formula & space group & case & method & remark & result & lab value \\
\hline
Ga3AlN4 & No. 8 & Ni_Ga, site 2a at 0 0 0, in the growth that favours it most & r2SCAN with HSE06 band edges & further charges may be stable & formation energy with Fermi level in mid gap 3.31 eV & - \\
Rb4Ce3S8 & No. 166 & - & r2SCAN+rVV10 & - & nearest neighbours (Ce–S) 2.73 Å; nearest neighbours (Rb–S) 3.11 Å & - \\
SrSe3 & No. 41 & - & r2SCAN + spin-orbit coupling & - & r2SCAN gap with the coupling 0.54 eV & - \\
HfAg2Zn3 & P6/mmm & - & r²SCAN & - & calculated band gap 0.00 eV & - \\
hexagonal BN & - & C_N-Vac_B complex & HSE06 & C_N–v_B(+1) can rearrange into a lower defect; C_N–v_B can rearrange into a lower defect & transition level above valence band (+1/-1) 2.74 eV; transition level below conduction band (+1/-1) 2.82 eV & - \\
BrF3 & No. 36 & - & PBEsol+D3 & - & lowest optical phonon at the zone centre (negative if imaginary) 46.13 cm⁻¹ & - \\
InGaZnO4 & P2/m & N on O's site, an ordered alloy & HSE06 & N_O(+5) may not be converged & net spin moment (charge +5) 0 μB & - \\
FeRuSi4 & No. 123 & 1 + 1 superlattice & LDA & - & reflectance at 589 nm 42.36 %; refractive index at 589 nm 3.866; extinction coefficient at 589 nm 1.775; refractive index at 193 nm 2.410; extinction coefficient at 193 nm 2.695 & - \\
CoRhCl6 & No. 148 & - & HSE06 & - & largest spin moment on one atom 2.645 μB & - \\
β-Li3TaO4 & C2/c & - & r²SCAN & - & lattice thermal conductivity in its best direction at 300 K by the Boltzmann equation in r2SCAN 3.09 W/(m K) & - \\
Mn2As & No. 129 & +2% uniaxial strain along [100] & r²SCAN & - & lattice constant c 6.503 Å; density 6.484 g/cm³; mean distance to the nearest neighbour 2.575 Å; shortest distance from Mn to its first shell of neighbours 2.564 Å; longest distance from Mn to its first shell of neighbours 3.477 Å & unstrained Mn2As (P4/nmm): a = 3.769, c = 6.278 Å (diffraction) \\
Pmc21 ScAlN2(010) [wurtzite (10-10)] on P-4m2 InGaP2(100) [zincblende (110)], fit 2 & - & - & r2SCAN+rVV10 & - & work of separation 1.23 J/m²; shortest distance across 1.79 Å; interface dipole -2.94 eV & - \\
ZnSc5S8 & No. 216 & - & r²SCAN & - & unscreened plasma energy of free electrons 2.05 eV; lowest plasmon 0.84 eV; width of clear window above plasmon 0.00 eV; sunlight absorbed by an opaque piece 79 %; daylight through a 10 nm film 88 %; mean interband ε2 from 800 to 2500 nm 0.69 & - \\
BaPr2Sc2O7 & No. 136 & Vac_Sc & HSE06 & further charges may be stable; 4f levels left out & transition level above valence band (+3/+2) 0.46 eV; transition level below conduction band (+3/+2) 4.72 eV; transition level above valence band (+2/+1) 0.58 eV; transition level below conduction band (+2/+1) 4.60 eV; transition level above valence band (+1/-1) 1.35 eV; transition level below conduction band (+1/-1) 3.83 eV & - \\
Ba2HfF8 & Pnma & - & HSE06 & - & calculated least direct gap 9.25 eV; calculated band gap with spin-orbit coupling 9.22 eV; calculated least direct gap with spin-orbit coupling 9.22 eV & - \\
Bi2FeO(SeO3)2Cl3 & P21/m & - & HSE06 & - & calculated least direct gap 3.11 eV; calculated band gap with spin-orbit coupling 2.99 eV & - \\